Computed values

According to PBEsol, harmonic, at constant volume, SrAu2Si2 in I4/mmm (element: Au) has an isochoric heat capacity at T = 298 K from harmonic lattice dynamics (DFT-PBEsol) of 117.0 J/(mol K).

According to a learned potential, quasi-harmonic to first order, at constant pressure, on a structure that the potential relaxed and DFT didn't, NaAuSn in Pnma has a heat capacity at constant pressure at 300 K by a learned potential of 74.4 J/(mol K).

According to PBEsol with the coupling to phonons, AuBe in P213 has an electronic specific heat coefficient γ of 2.29 mJ/(mol K²). Measurements on it find a Sommerfeld coefficient of 1.85 mJ/(mol K²) (at a low temperature, from the heat capacity, on a polycrystal).

According to PET-OMAD-S (machine-learned potential), rock-salt TiC has an average linear CTE at 300 K of 4.196 10⁻⁶/K, a thermodynamic Grüneisen parameter γ_th at 300 K of 1.191, an isobaric heat capacity at 300 K of 35.02 J/(mol K) and a S at 298.15 K of 25.96 J/(mol K). Experimentally, it has a linear thermal expansion coefficient of 7.2 10⁻⁶/K (cubic), a heat capacity of 33.66 J/(mol K) (NaCl type, ceramic, 293 K) and a standard entropy of 24.3 J/(mol K) (B1, 298 K).

At the DFT-LDA level, Na in Im-3m (remark: doubtful) shows an average linear CTE at 300 K of 55.09 10⁻⁶/K, a thermodynamic Grüneisen parameter γ_th at 300 K of 1.230, an isobaric heat capacity at 300 K of 26.33 J/(mol K) and a S at 298.15 K of 48.09 J/(mol K). Experiment gives it a linear thermal expansion coefficient of 71 10⁻⁶/K, a Grüneisen parameter of 1.25 (298 K, from thermal expansion data), a heat capacity of 28.3 J/(mol K) (298 K) and a standard entropy of 51.21 J/(mol K) (298 K).

At the PBEsol+DMFT at 600 K, paramagnetic level, cubic perovskite LaNiO3 (double counting: following, kelvin: 600) shows a paramagnetic DMFT band gap of 0.0 eV, a DMFT quasiparticle mass enhancement m*/m_b of 2.5, a Sommerfeld coefficient γ per formula unit from DMFT of 7.3 mJ/(mol K²), a maximum persistent local magnetic moment along one axis in the paramagnetic state (DMFT) of 0.5 μ_B and a highest DMFT-calculated instantaneous local moment along the quantization axis of 1.32 μ_B. Experiment gives LaNiO3 (R-3c) a Sommerfeld coefficient of 11.7 mJ/(mol K²) (on a single crystal). Experiment gives LaNiO3 (phase not stated) a band gap of 0 eV (metallic, no gap).

According to a learned potential, quasi-harmonic to first order, at constant pressure, on a structure that the potential relaxed and DFT didn't, LiZn12 in I4/mmm has a heat capacity at constant pressure at 300 K by a learned potential of 329 J/(mol K).

At the DFT (PBEsol) level, half-Heusler HfNiSn in F-43m shows an average linear CTE at 300 K of 7.906 10⁻⁶/K, a thermodynamic Grüneisen parameter γ_th at 300 K of 1.564, an isobaric heat capacity at 300 K of 71.46 J/(mol K) and a S at 298.15 K of 99.03 J/(mol K).